Computed values

compound	symmetry	system	expt.	theory	remark	result
L12-ordered Au$_{3}$Ag	-	-	-	PBEsol	-	electron-phonon coupling strength λ 0.158; electron mean free path at room temperature 35.13 nm
WP	P63/mmc	-	WP (Pnma): electron–phonon coupling constant = 0.453 (single crystal, by McMillan's formula, McMillan formula)	PBEsol	doubtful	electron-phonon coupling strength λ 0.528
CsCl-type TaMo	-	-	-	r2SCAN	-	electron-phonon coupling strength λ 0.272; electron mean free path at room temperature 15.51 nm
bcc Na	-	-	electron–phonon coupling constant = 0.16 (recommended thermodynamic lambda)	r2SCAN	-	electron-phonon coupling strength λ 0.163; electron mean free path at room temperature 47.50 nm
rock-salt ScS	Fm-3m	at 8 GPa	ScS (rocksalt, Fm-3m) at ambient pressure: electron–phonon coupling constant = 0.61 (ceramic, by McMillan's formula, specific heat with McMillan formula)	PBEsol	doubtful	electron-phonon coupling strength λ 0.604
B2 HfRu	-	-	-	PBEsol	-	electron-phonon coupling strength λ 0.115; electron mean free path at room temperature 47.38 nm
cubic B6 La1	No. 221	-	electron–phonon coupling constant = 0.33 (by McMillan's formula, from superconducting transition temperature)	PBEsol	-	electron-phonon coupling strength λ 0.209; electron mean free path at room temperature 24.28 nm
L12 Pt$_{3}$Sn	-	pressurized to 8 GPa	-	r2SCAN	-	electron-phonon coupling strength λ 0.249; electron mean free path at room temperature 7.061 nm